DFT results

Calculations on Cs2NaLiSe4 in I-42m with DFT-r2SCAN yield a theoretical minimum vertical gap between the valence and conduction bands of 1.79 eV. Calculations on brannerite-type MgV2O6 in C2/m with r²SCAN+U yield a theoretical minimum vertical gap between the valence and conduction bands of 3.03 eV. Calculations on ScAlSe3 in R3c with DFT-HSE06 yield a theoretical minimum vertical gap between the valence and conduction bands of 2.38 eV. With DFT-HSE06, we obtain for KAuO2 in Cmcm a theoretical minimum vertical gap between the valence and conduction bands of 3.71 eV. Calculations on lanthanum oxysulphide in Amm2 with DFT-r2SCAN yield a theoretical minimum vertical gap between the valence and conduction bands of 3.26 eV. Calculations on SrCu2O2 in I41/amd with DFT-HSE06 yield a theoretical minimum vertical gap between the valence and conduction bands of 3.12 eV. Experimentally, it has a band gap of 3.3 eV (tetragonal, direct). With DFT-HSE06, we obtain for Li3BeBrF4 in R3m a theoretical minimum vertical gap between the valence and conduction bands of 7.45 eV. With DFT-HSE06, we obtain for Cs2LiAgPo2 in P-4m2 a theoretical minimum vertical gap between the valence and conduction bands of 1.51 eV and a theoretical band-gap energy (incl. SOC) of 0.70 eV. With DFT-HSE06, we obtain for strontium magnesium niobate in P-3m1 a theoretical minimum vertical gap between the valence and conduction bands of 4.49 eV. Calculations on tetragonal Na3PS4 in P-421c with DFT-HSE06 yield a theoretical minimum vertical gap between the valence and conduction bands of 3.37 eV. Experimentally, it has a band gap of 4.05 eV (powder, UV-vis diffuse reflectance). Calculations on CoAlO3 in R32 (treated as non-magnetic) with r²SCAN+U yield a theoretical minimum vertical gap between the valence and conduction bands of 2.89 eV. Calculations on Zn2B2O5 in P-1 with DFT-HSE06 yield a theoretical minimum vertical gap between the valence and conduction bands of 5.79 eV. With r²SCAN+rVV10, we obtain for K3SbTe3 in P213 a theoretical minimum vertical gap between the valence and conduction bands of 1.96 eV. Calculations on barium titanium trisulfide in Cmc21 with DFT-HSE06 yield a theoretical minimum vertical gap between the valence and conduction bands of 0.78 eV. When BaTiS3 (quasi-1D hexagonal, P63cm) is measured, the band gap is 0.28 eV (optical absorption). With DFT-r2SCAN, we obtain for Sr2MnCd2As2O2 in I4/mmm a theoretical minimum vertical gap between the valence and conduction bands of 0.73 eV. With DFT-HSE06, we obtain for 6H-PbI2 in P3m1 a theoretical minimum vertical gap between the valence and conduction bands of 2.94 eV. In the lab, PbI2 (2H, P-3m1) shows a band gap of 2.53 eV. With DFT-HSE06, we obtain for WMo2Te6 in P-6m2 a theoretical minimum vertical gap between the valence and conduction bands of 1.30 eV. With DFT-HSE06, we obtain for Tl2HgS2 in C2/m a theoretical minimum vertical gap between the valence and conduction bands of 1.45 eV and a theoretical band-gap energy (incl. SOC) of 1.34 eV. Calculations on anti-Ruddlesden-Popper Ba4Bi2O with DFT-HSE06 yield a theoretical minimum vertical gap between the valence and conduction bands of 1.08 eV, a ρ of 6.24 g cm⁻³ and an energy above the convex hull of competing phases of 6 meV atom⁻¹. With DFT-HSE06, we obtain for CsAs4O6Cl in P6/mmm a theoretical minimum vertical gap between the valence and conduction bands of 4.86 eV. With DFT-HSE06, we obtain for lead indium tantalate in R3 a theoretical minimum vertical gap between the valence and conduction bands of 4.05 eV, a ρ of 9.62 g cm⁻³ and an energy above the convex hull of competing phases of 46 meV atom⁻¹. Calculations on Zn2PoO3Cl2 in P21/m with DFT-HSE06 yield a theoretical minimum vertical gap between the valence and conduction bands of 4.18 eV and a theoretical band-gap energy (incl. SOC) of 3.81 eV. With DFT-HSE06, we obtain for CdZnF4 in I41/amd a theoretical minimum vertical gap between the valence and conduction bands of 5.37 eV. With DFT-HSE06, we obtain for BaCaCl8 in P2/m a theoretical minimum vertical gap between the valence and conduction bands of 3.85 eV.